Calculated properties

MACE-MPA-0 (machine-learned potential) gives TiVC2 [P4/mmm] a lowest q = 0 optical phonon frequency ν_opt (minus sign if imaginary) of 241.3 1/cm.
DFT (r2SCAN) gives Ir₂RhPt [P4mm, tetragonal] a lowest q = 0 optical phonon frequency ν_opt (minus sign if imaginary) of 90.86 1/cm.
DFT-PBEsol predicts that ZrPtGe [F-43m, cubic] has a lowest q = 0 optical phonon frequency ν_opt (minus sign if imaginary) of 177.8 1/cm, an orientationally averaged electronic relative permittivity ε_r,∞ of 17.23, an orientationally averaged refractive index in the long-wavelength limit of 4.151 and a Δn (n_e − n_o) of 0.000.
EAM (force field) gives TiMo₂ [P-3m1, trigonal] a lowest q = 0 optical phonon frequency ν_opt (minus sign if imaginary) of 149.9 1/cm.
DFT-PBEsol gives TiMoN [R3m, rhombohedral] (on the lattice of TiMoC) a lowest q = 0 optical phonon frequency ν_opt (minus sign if imaginary) of 195.0 1/cm, a basal-plane resistivity due to electron-phonon scattering at 300 K of 30.14 μΩ·cm, a c-axis ρ_e-ph at 300 K of 33.43 μΩ·cm, an electron-phonon mass enhancement parameter λ of 0.457 and a conduction-electron mean free path at 300 K of 4.033 nm.
DFT-PBE predicts that WGe2Ru [Fm-3m] has a lowest q = 0 optical phonon frequency ν_opt (minus sign if imaginary) of 68.25 1/cm.
AM05 gives Lu [P6₃/mmc, hexagonal] a lowest q = 0 optical phonon frequency ν_opt (minus sign if imaginary) of 71.32 1/cm.
PET-OMAD-S (machine-learned potential) gives InBSbP [P3m1, trigonal] a lowest q = 0 optical phonon frequency ν_opt (minus sign if imaginary) of 23.61 1/cm.
DFT (LDA) gives AgCuAl [F-43m, cubic] a lowest q = 0 optical phonon frequency ν_opt (minus sign if imaginary) of 182.8 1/cm.
DFT-PBEsol predicts that SrZn2Sb2 [P-3m1] has a lowest q = 0 optical phonon frequency ν_opt (minus sign if imaginary) of 32.31 1/cm.
In the lab, unstrained BeTe (F-43m) shows an electronic permittivity of 6.9 and a refractive index of 2.65 (at 589 nm). DFT-PBEsol predicts that BeTe [F-43m] (+2.25% biaxial strain in the (001) plane, other dimensions held) has a lowest q = 0 optical phonon frequency ν_opt (minus sign if imaginary) of 442.7 1/cm, an orientationally averaged electronic relative permittivity ε_r,∞ of 7.465, an orientationally averaged refractive index in the long-wavelength limit of 2.732 and a Δn (n_e − n_o) of -0.027.
DFT-PBEsol gives rock-salt YS [Fm-3m] (+1% uniaxial strain along [110]) a lowest q = 0 optical phonon frequency ν_opt (minus sign if imaginary) of 295.8 1/cm, an electron-phonon mass enhancement parameter λ of 0.612 and a conduction-electron mean free path at 300 K of 5.079 nm.
GFN1-xTB (tight binding) predicts that Nb₂S₅ [I4/mmm, tetragonal] has a lowest q = 0 optical phonon frequency ν_opt (minus sign if imaginary) of -92.83 1/cm.
PET-OMat-S (machine-learned potential) predicts that Al₂AsSb [P-4m2, tetragonal] has a lowest q = 0 optical phonon frequency ν_opt (minus sign if imaginary) of 78.72 1/cm.
DFT-PBE gives antifluorite Mg₂Sn [Fm-3m, cubic] (at 1 GPa) a lowest q = 0 optical phonon frequency ν_opt (minus sign if imaginary) of 191.1 1/cm.
PET-OMAD-S (machine-learned potential) gives MgHgZnTe₃ [P3m1, trigonal] a lowest q = 0 optical phonon frequency ν_opt (minus sign if imaginary) of 17.91 1/cm.